Calculated properties

Calculations on Ba2GaSbO6 (Fm-3m) with r²SCAN yield a softest optical mode frequency at q = 0 (negative if unstable) of 134.5 1/cm, an αV/3 (300 K) of 10.00 ppm/°C, an overall Grueneisen parameter (T = 300 K) of 1.860, a heat capacity Cp at 300 K of 207.5 J/(mol K) and a S_298.15 of 220.0 J/(mol K). With r²SCAN, we obtain for hexagonal La2O3 (P-3m1) a softest optical mode frequency at q = 0 (negative if unstable) of 102.0 1/cm, an αV/3 (300 K) of 13.29 ppm/°C, a CTE perpendicular to c at 300 K of 11.28 ppm/°C, a linear thermal expansivity along c at 300 K of 17.29 ppm/°C, an overall Grueneisen parameter (T = 300 K) of 2.105 and a heat capacity Cp at 300 K of 110.50 J/(mol K). Experimentally, La2O3 (P-3m1) has a linear thermal expansion coefficient of 11.9 10⁻⁶/K (hexagonal), a linear thermal expansion coefficient of 11.9 10⁻⁶/K (298 to 1053 K) and a heat capacity of 108.8 J/(mol K) (298.15 K, evaluated compilation). Calculations on SnSi4C5 (I-4) with PET-OMAD-S (machine-learned potential) yield a softest optical mode frequency at q = 0 (negative if unstable) of 214.6 1/cm, an αV/3 (300 K) of 2.816 ppm/°C, an overall Grueneisen parameter (T = 300 K) of 0.759, a heat capacity Cp at 300 K of 148.5 J/(mol K) and a S_298.15 of 109.6 J/(mol K). With PET-OMAD-S (machine-learned potential), we obtain for Ba2ZrGeO6 (Fm-3m) a softest optical mode frequency at q = 0 (negative if unstable) of 122.4 1/cm, an αV/3 (300 K) of 8.945 ppm/°C, an overall Grueneisen parameter (T = 300 K) of 1.689, a heat capacity Cp at 300 K of 207.0 J/(mol K) and a S_298.15 of 220.0 J/(mol K). Calculations on MgPd2Ga (Fm-3m) with r²SCAN yield a softest optical mode frequency at q = 0 (negative if unstable) of 117.1 1/cm, an αV/3 (300 K) of 15.72 ppm/°C, an overall Grueneisen parameter (T = 300 K) of 2.435, a heat capacity Cp at 300 K of 98.60 J/(mol K) and a S_298.15 of 145.76 J/(mol K). With r²SCAN, we obtain for HfTe (P-6m2) a softest optical mode frequency at q = 0 (negative if unstable) of 175.8 1/cm, an αV/3 (300 K) of 8.309 ppm/°C, an overall Grueneisen parameter (T = 300 K) of 1.550, a heat capacity Cp at 300 K of 48.82 J/(mol K) and a S_298.15 of 76.18 J/(mol K). Calculations on Sc3SnO (Pm-3m) with r²SCAN yield a softest optical mode frequency at q = 0 (negative if unstable) of 145.7 1/cm, an αV/3 (300 K) of 14.14 ppm/°C, an overall Grueneisen parameter (T = 300 K) of 2.064, a heat capacity Cp at 300 K of 120.05 J/(mol K) and a S_298.15 of 155.95 J/(mol K). Calculations on MgRh2Ga (Fm-3m) with r²SCAN yield a softest optical mode frequency at q = 0 (negative if unstable) of 190.2 1/cm, an αV/3 (300 K) of 10.05 ppm/°C, an overall Grueneisen parameter (T = 300 K) of 1.920, a heat capacity Cp at 300 K of 94.00 J/(mol K) and a S_298.15 of 116.64 J/(mol K).